Co5In11Ni2 in C2 (double counting: fixed, bands: pbesol, kelvin: 600) was studied in PBEsol+DMFT at 600 K with a fixed double counting, paramagnetic, where its DMFT gap in the paramagnetic phase equals 0.0 eV, its DMFT mass enhancement equals 2.16, its DMFT-calculated electronic heat capacity coefficient per f.u. equals 128.3 mJ/(mol K²), its largest screened local moment along one axis from paramagnetic DMFT equals 0.93 μB and its largest DMFT instantaneous on-site magnetic moment (z component) equals 1.60 μB.

the cubic RbH(100)/trirutile ZnSb2O6(100) interface was studied in r²SCAN+rVV10 with HSE06 band edges, where its barrier height for holes going from RbH to ZnSb2O6 equals 2.99 eV and its barrier height for electrons going from ZnSb2O6 to RbH equals 4.08 eV.

Within DFT-r2SCAN, Hf3Pd4Sc in Pm is found to have an imaginary part of the interband dielectric function at 0.5 eV of 80, an imaginary part of the interband dielectric function at 0.75 eV of 50, an imaginary part of the interband dielectric function at 1 eV of 31, an imaginary part of the interband dielectric function at 1.25 eV of 27, an imaginary part of the interband dielectric function at 1.5 eV of 22 and an imaginary part of the interband dielectric function at 2 eV of 17.

Within DFT-HSE06, ordered Rb1.5Na0.5NpTe3 in C2/m is found to have a calculated min. direct gap of 1.70 eV.

Within DFT-r2SCAN, a-Ca0.8Al0.2 (remark: a learned potential made the glass; this method failed its lab check) is found to have a thermal conductivity at 100 K of 2.38 W/(m K), a thermal conductivity at 150 K of 3.41 W/(m K), a thermal conductivity at 200 K of 4.41 W/(m K), a thermal conductivity at 250 K of 5.39 W/(m K), a thermal conductivity at 400 K of 8.31 W/(m K) and a thermal conductivity at 500 K of 10.2 W/(m K).

BaNiSi3 in I4mm was studied in DFT-r2SCAN, where its first-neighbor distance r(Ni–Si) equals 2.36 Å, its first-neighbor distance r(Si–Si) equals 2.59 Å and its first-neighbor distance r(Ba–Si) equals 3.21 Å.

In the lab, unstrained SiC (8-layer polytype, P63mc) shows a volume of 10.34 Å³/atom (diffraction). Within Vashishta (force field), 8H-carborundum in P63mc (uniaxial [0001] strain of +3%) is found to have a V/N of 10.5 Å³/atom.

Within r²SCAN+U, AgF8Ni2Zn in C2/m is found to have a square root of the a-axis mean-square displacement of Ag at 298 K of 0.098 Å, an rms vibrational amplitude of Ag in the b direction at 298 K of 0.084 Å, a root-mean-square displacement of silver along the c axis at 298 K of 0.077 Å, a square root of the a-axis mean-square displacement of Zn at 298 K of 0.091 Å, an rms vibrational amplitude of Zn in the b direction at 298 K of 0.088 Å and a root-mean-square displacement of zinc along the c axis at 298 K of 0.082 Å.

Experiment gives unstrained FeNbO4 (monoclinic, P2/c) an optical gap of 2.04 eV (powder, diffuse reflectance). Within mBJ, monoclinic ferric niobate in P2/c ((001) biaxial strain, ε = -2%) is found to have a calculated electronic band gap of 1.80 eV.

Within r²SCAN+rVV10, non-crystalline Al2O3-SiO2-Y2O3 (39.6 mol% Al2O3 and 9.7 mol% Y2O3, balance SiO2) (remark: a learned potential made the glass; this method failed its lab check; its conductivities tend to be low) is found to have a κAF(100 K) of 0.447 W/(m K), a κAF(150 K) of 0.658 W/(m K), a κAF(200 K) of 0.812 W/(m K), a κAF(250 K) of 0.926 W/(m K), a κAF(400 K) of 1.12 W/(m K) and a κAF(500 K) of 1.18 W/(m K).

Within DFT-r2SCAN, Ca6Li2O11Sc4 in R-3m is found to have a smallest principal value of ħω_p of 0.22 eV, an intermediate principal plasma energy normalized to the largest of 1, a flat-surface solar absorptance of 70 %, a plasmonic figure of merit −ε′/ε″ at 555 nm of 0.00 and a reflectance at 555 nm of 7 %.

A hydrogen interstitial defect in ceria (ceric oxide) was studied in r²SCAN with HSE06 band edges, where its zero-phonon line energy E_ZPL for capture of a hole by the defect with charge 0 equals 3.00 eV, its structural relaxation energy after a defect of charge 0 captures a hole equals 0.51 eV, its avg. phonon energy (h⁺ capture at q = 0) equals 65 meV, its HR factor S, lower limit (h⁺ capture, charge state 0) equals 7.9, its classical NMP hole-capture barrier (initial charge state 0) equals 3.05 eV and its emission peak energy for radiative hole capture in charge state 0 equals 2.49 eV.